| Formula | Symmetry | Case | Method | Result | observed |
|---|---|---|---|---|---|
| beta-strontium monoaluminate | P6$_{3}$ | interstitial H | DD-RSH-CAM | trap level E$_{t}$ − E$_{v}$ (+/-) 5.73 eV; trap depth E$_{c}$ − E$_{t}$ (+/-) 2.46 eV | - |
| monoclinic Na$_{3}$UPu$_{2}$S$_{6}$ | C2/m | - | r²SCAN | energy above the convex hull 0.0 meV atom⁻¹; E$_{coh}$ per atom 4.63 eV/atom; theoretical density 5.71 g/cm^3 | - |
| rhombohedral CsIn$_{2}$AcBr$_{6}$ | R3 | - | r2SCAN+rVV10 | V$_{zz}$ at the Cs nucleus 5.88 ×10²¹ V/m²; asymmetry parameter η of the Cs EFG tensor 0.00; Cs quadrupolar coupling constant C$_{Q}$ (absolute value) 0.488 MHz; frequency of the uppermost Cs NQR line 0.105 MHz; V$_{zz}$ at the Ac nucleus 7.37 ×10²¹ V/m²; asymmetry parameter η of the Ac EFG tensor 0.00 | - |
| orthorhombic NbCoRh | Cmcm | - | r²SCAN | bulk modulus K 210 GPa | - |
| AuSiAs | C2 | - | HSE06+SOC | relaxation-time-normalized electrical conductivity of the undoped crystal along its most conductive axis at 600 K 0.0083 ×10¹⁸ per Ω m s; relaxation-time-normalized electrical conductivity of the undoped crystal along its most conductive axis at 900 K 0.22 ×10¹⁸ per Ω m s; intrinsic conductivity per relaxation time σ/τ at 600 K along the second most conductive axis 0.0034 ×10¹⁸ per Ω m s; intrinsic conductivity per relaxation time σ/τ at 900 K along the second most conductive axis 0.11 ×10¹⁸ per Ω m s; undoped electrical conductivity normalised by relaxation time τ (third principal axis, 600 K) 0.0030 ×10¹⁸ per Ω m s; undoped electrical conductivity normalised by relaxation time τ (third principal axis, 900 K) 0.083 ×10¹⁸ per Ω m s | - |
| Y2Pd3CuSn4 | P-4m2 | - | r²SCAN | mean Bader charge on yttrium atoms 1.75 e; mean Bader charge on palladium atoms -1.08 e; mean Bader charge on copper atoms -0.32 e; mean Bader charge on tin atoms 0.02 e | - |
| tetragonal Ni$_{2}$RhPtSi$_{2}$ | P4mm | - | r²SCAN | elastic stiffness constant C$_{11}$ 291 GPa; elastic stiffness constant C$_{12}$ 208 GPa; elastic stiffness constant C$_{13}$ 184 GPa; elastic stiffness constant C$_{33}$ 399 GPa; elastic stiffness constant C$_{44}$ 90.8 GPa; elastic stiffness constant C$_{66}$ 122 GPa | - |
| CaSnO3 | Pnma | - | r2SCAN+D4 | polycrystalline shear modulus G 90.0 GPa; aggregate Young's modulus 229 GPa; isotropic Poisson's ratio 0.274; single-crystal elastic constant C11 308 GPa; single-crystal elastic constant C12 104 GPa; single-crystal elastic constant C13 124 GPa | shear modulus = 89.3 GPa (powder, ultrasonic interferometry) |
| monoclinic MnNbTe$_{4}$ | P2/m | - | r2SCAN+rVV10 | density of states at the Fermi level 0.37 per eV per atom | - |
| wurtzite zinc monoxide | P6$_{3}$mc | Cl-vacancy pair (Cl$_{O}$–v$_{Zn}$) | r²SCAN | trap level E$_{t}$ − E$_{v}$ (+/0) -0.13 eV; trap level E$_{t}$ − E$_{v}$ (0/-) 0.27 eV | - |
| rhombohedral Pd$_{3}$Se$_{8}$ | R$\bar{3}$ | - | r²SCAN | ρλ along the worst axis 24.9 ×10⁻¹⁶ Ω m² | - |
| rhombohedral Zr$_{3}$Ru$_{4}$In | R$\bar{3}$m | - | r²SCAN | closest Zr–Ru contact distance 2.71 Å; closest Ru–In contact distance 2.84 Å | - |